Computed values

According to r2SCAN, Mg$_2$In$_4$Ga [P1, triclinic] has an unscreened plasma frequency of 6.18 eV, a square root of the mean-square Fermi velocity of 9.45 ×10⁵ m/s, a ρ$_0$ × λ of 12.9 ×10⁻¹⁶ Ω m², a smallest principal plasma frequency of 5.75 eV, a maximum Drude plasma frequency of 6.45 eV and a ρλ along the most favorable axis of 12.2 ×10⁻¹⁶ Ω m².

At the r2SCAN+rVV10 level, Cr$_2$InAs$_3$ [P-3m1, trigonal] shows a mass density of 6.59 g/cc, an energy above the lowest-energy combination of other phases of 170 meV/atom, a cohesive energy E$_c$ of 3.44 eV atom⁻¹ and a total density of states (TDOS) at E$_F$ of 0.43 per eV per atom.

At the r2SCAN level, ScSn [Cmcm, orthorhombic] shows an average interband ε₂ between 800 and 2500 nm of 20.

According to r2SCAN, Heusler Co$_2$ZnGe has a formation energy from the elements of 0.0 eV atom⁻¹.

At the r2SCAN level, Ce$_2$CoGe [P2$_1$/m, monoclinic] shows an on-site magnetic moment m_Co of -0.04 μ_B.

According to r2SCAN with HSE06 band edges, a Sc$_\text{Mg}$ center in magnesium cyanamide (MgCN$_2$) [P6$_3$/mmc, hexagonal] (at the allowed chemical potentials that minimize its formation energy) (remark: further charges may be stable) has a formation energy at the VBM for charge state +1 of -1.02 eV, a formation energy at the VBM for charge state 0 of 2.79 eV and a formation energy at the VBM for charge state -1 of 6.53 eV.

At the r2SCAN level, CaMgZn$_2$Ga$_2$ [P-3m1, trigonal] shows a bulk elastic modulus of 59 GPa.

At the PBEsol level, Ti$_3$C$_2$ [R-3c, rhombohedral] shows an electron-phonon resistivity at 300 K of 51 μΩ-cm.

According to r2SCAN, Nowotny chimney-ladder Tc$_4$Si$_7$ has a rate of change of the band gap with pressure of 2.0 meV/GPa, a computed volume deformation potential of the band gap a$_V$ of -0.43 eV, a computed volume deformation potential of the minimum direct band gap of -1.82 eV and a bulk modulus of 219 GPa.

At the r2SCAN+rVV10 level, Cs$_3$LiMg$_2$Cl$_8$ [P-3m1, trigonal] shows an electron eff. mass (ab plane) of 0.44 mₑ and a m$_e$*[001] of 0.45 mₑ.

According to r2SCAN with HSE06 band edges, a Ba$_\text{i}$ center in barium titanate (BaTiO$_3$) [C222$_1$, orthorhombic] has an unpaired electron count at charge +2 of 0.00 and an unpaired electron count at charge +1 of 1.

According to r2SCAN, FeSnOS [P4/nmm] has a formation energy from the elements of -0.8 eV atom⁻¹.

According to r2SCAN, Ba$_3$InGaGe$_2$ [Imm2, orthorhombic] has a modulus of the gallium nuclear quadrupole coupling e²Qq/h of 5.08 MHz and a highest NQR transition frequency for Ga of 2.59 MHz.

According to r2SCAN, Ge$_3$P$_4$ [P-43m, cubic] has a total magnetic moment per atom of 0.0 μB per atom.

According to r2SCAN, Sc$_4$IrGa$_{12}$ [Im-3m, cubic] has a bulk elastic modulus of 99 GPa.

At the r2SCAN level, La$_2$Ru$_3$IrGe$_4$ [P-4m2, tetragonal] shows an average interband ε₂ between 800 and 2500 nm of 20.

According to HSE06+SOC, conduction-band electrons in La$_3$Ga$_2$AlO$_9$ [P-3m1, trigonal] has a peak τ-scaled power factor σS²/τ at 300 K of 5.7 ×10¹⁰ W/(m K² s), a peak τ-scaled power factor σS²/τ at 600 K of 16 ×10¹⁰ W/(m K² s) and a peak τ-scaled power factor σS²/τ at 900 K of 28 ×10¹⁰ W/(m K² s).

According to r2SCAN, ZrMnGa [Imma] has a ρλ along the worst axis of 18.8 ×10⁻¹⁶ Ω m² and a transport spin polarisation of 11 %.

At the r2SCAN level, Ba2Pt2Ge [C2/c] shows an imaginary part of the dielectric constant due to interband transitions at 3 eV of 8.7 and an imaginary part of the dielectric constant due to interband transitions at 5 eV of 6.8.

According to r2SCAN+rVV10 shifted to the HSE06 gap, VS$_3$ [P2$_1$/m, monoclinic] has a static refractive index n(0) of 3.05, an electronic dielectric constant of 9.30, a real part of the complex refractive index at 589 nm of 3.62, a long-wavelength Δn of 0.381, a double refraction for 589 nm light of 0.672 and an optical absorption edge at 1 μm⁻¹ (direct transitions only) of 2.04 eV.

According to HSE06, the (001) surface plane of La$_6$CrGe$_2$S$_{14}$ [P1, triclinic] (S-terminated, with S and La beneath, from the bulk band edges) has a valence band maximum below the vacuum level of 5.4 eV.

At the HSE06 level, the (001) surface plane of SrAu$_2$P$_4$ [Fddd, orthorhombic] (terminated by a half layer of Sr, with AuP$_2$ beneath, from the bulk band edges) shows a valence band maximum below the vacuum level of 2.9 eV.

Measurements on AlAs (F-43m) find a volume of 22.67 Å³/atom (diffraction). According to optPBE-vdW, aluminum arsenide (AlAs) [P4$_2$/mnm, tetragonal] has a volume per atom of 25 Å³ per atom.

At the HSE06 level, the (001) surface plane of BaPt$_4$Si$_4$ [I4/m, tetragonal] (d$_{slab}$ = 4.6 Å) (remark: doubtful) shows a density of electronic states g(E) within roughly 0.2 eV on either side of the Fermi level of 0.260 states/eV per atom.

According to r2SCAN+rVV10, La2SnBi5 [Cmmm] has an imaginary part of the dielectric constant due to interband transitions at 0.5 eV of 103, an imaginary part of the dielectric constant due to interband transitions at 0.75 eV of 62, an imaginary part of the dielectric constant due to interband transitions at 1 eV of 45, an imaginary part of the dielectric constant due to interband transitions at 1.25 eV of 31, an imaginary part of the dielectric constant due to interband transitions at 1.5 eV of 28 and an imaginary part of the dielectric constant due to interband transitions at 2 eV of 22.

According to r2SCAN+rVV10, ordered InAs$_{0.25}$P$_{0.75}$ [P-43m, cubic] has a specific heat c at T = 300 K of 0.292 kJ/(kg K).

When BaF2 (Fm-3m) is measured, the thermal conductivity is 12 W/(m K) (fluorite, 300 K). At the PET-OMat-S (machine-learned potential) level, fluorite-type barium fluoride shows a wavenumber of the lowest-lying optical phonon at the Brillouin zone centre (negative if imaginary) of 172.1 cm-1, an isotropic average of the lattice thermal conductivity tensor at 300 K of 5.223 W/(m K) and an isotropic average of the lattice thermal conductivity tensor at 300 K in the absence of isotopic disorder of 5.233 W/(m K).

At the r2SCAN level, AcZnIO$_6$ [P312, trigonal] shows an I 5p electron count per atom (filled states) of 1.4, an iodine 5p band centre (filled states only, valence band top at zero) of -6.21 eV, an O 2p electron count per atom (filled states) of 4.9 and an oxygen 2p band centre (filled states only, valence band top at zero) of -2.47 eV.

According to r2SCAN, ZnGeTeO6 [P312] has a d$_{NN}$(Ge–O) of 1.90 angstrom, a d$_{NN}$(Te–O) of 1.93 angstrom and a d$_{NN}$(Zn–O) of 2.16 angstrom.

According to HSE06+SOC, holes in β-NaFeO2-type lithium thiogallate has a peak τ-scaled power factor σS²/τ at 300 K of 8.0 ×10¹⁰ W/(m K² s), a peak τ-scaled power factor σS²/τ at 600 K of 22 ×10¹⁰ W/(m K² s) and a peak τ-scaled power factor σS²/τ at 900 K of 32 ×10¹⁰ W/(m K² s).

According to r2SCAN, KFe$_2$Se$_3$ [Cmcm, orthorhombic] has a volume per atom of 26 Å³ per atom.

According to r2SCAN+D3(BJ)-ATM, beryllium peroxide (BeO$_2$) [Pa-3, cubic] (biaxially strained by -1% in the (001) plane) has a low-frequency dielectric constant of 14.